Calculated properties

r2SCAN gives petedunnite (CaZnSi2O6) (C2/c) a high-frequency dielectric constant ε∞ of 3.06, an ionic dielectric constant of 6.19, a refractive index of 1.75, a birefringence Δn of 0.039, an electronic zero-frequency reflectivity R(0) of 0.074 and an αe of 10.8 Å³ per formula unit. Experimentally, it has a refractive index of 1.72 (powder, at 589 nm, middle principal value, optical microscopy).
HSE06 predicts that BaCo(PO4)F (P212121) has a high-frequency dielectric constant ε∞ of 2.91, a refractive index of 1.71, a birefringence Δn of 0.014, an electronic zero-frequency reflectivity R(0) of 0.068 and an αe of 9.84 Å³ per formula unit.
r2SCAN predicts that YPtSb (#216) has a high-frequency dielectric constant ε∞ of 17.9, an ionic dielectric constant of 1.45, a refractive index of 4.23, a birefringence Δn of 0.000, an electronic zero-frequency reflectivity R(0) of 0.381 and an αe of 14.5 Å³ per formula unit.
r2SCAN gives MgZn₂WO₆ (#146) a high-frequency dielectric constant ε∞ of 4.63, an ionic dielectric constant of 18.4, a refractive index of 2.15, a birefringence Δn of 0.023, an electronic zero-frequency reflectivity R(0) of 0.134 and an αe of 13.9 Å³ per formula unit.
r2SCAN gives CsBePO₄ (#62) (remark: has imaginary modes) a high-frequency dielectric constant ε∞ of 2.60, a refractive index of 1.61, a birefringence Δn of 0.004, an electronic zero-frequency reflectivity R(0) of 0.055, an αe of 8.26 Å³ per formula unit and a highest polar LO phonon frequency of 1241 cm⁻¹.
HSE06 predicts that Rb₂PtAs₂ (#63) has a high-frequency dielectric constant ε∞ of 6.93, a refractive index of 2.63, a birefringence Δn of 0.674, an electronic zero-frequency reflectivity R(0) of 0.202 and an αe of 23.7 Å³ per formula unit.
r2SCAN and r2SCAN+rVV10 gives CaMg₂BiP (#156) a high-frequency dielectric constant ε∞ of 8.89, an ionic dielectric constant of 6.64, a refractive index of 2.98, a birefringence Δn of 0.043, an electronic zero-frequency reflectivity R(0) of 0.248 and an αe of 21.9 Å³ per formula unit.
r2SCAN gives TmAgS2 (I41md) a high-frequency dielectric constant ε∞ of 6.85, a refractive index of 2.62, a birefringence Δn of 0.130, an electronic zero-frequency reflectivity R(0) of 0.200 and an αe of 13.4 Å³ per formula unit.
r2SCAN+U and HSE06 predicts that BaCoRuO₆ (#149) has a high-frequency dielectric constant ε∞ of 7.17, an ionic dielectric constant of 7.36, a refractive index of 2.68, a birefringence Δn of 0.950, an electronic zero-frequency reflectivity R(0) of 0.208 and an αe of 20.1 Å³ per formula unit.
HSE06 predicts that Cs₇Ni₄F₁₅ (#14) has a high-frequency dielectric constant ε∞ of 2.33, a refractive index of 1.53, a birefringence Δn of 0.009, an electronic zero-frequency reflectivity R(0) of 0.043 and an αe of 36.0 Å³ per formula unit.
HSE06 gives LaCuSeS (#14) a high-frequency dielectric constant ε∞ of 8.05, a refractive index of 2.84, a birefringence Δn of 0.109, an electronic zero-frequency reflectivity R(0) of 0.229 and an αe of 14.6 Å³ per formula unit.
HSE06 gives NiTeO₄ (#14) a high-frequency dielectric constant ε∞ of 4.30, a refractive index of 2.07, a birefringence Δn of 0.090, an electronic zero-frequency reflectivity R(0) of 0.122 and an αe of 8.26 Å³ per formula unit.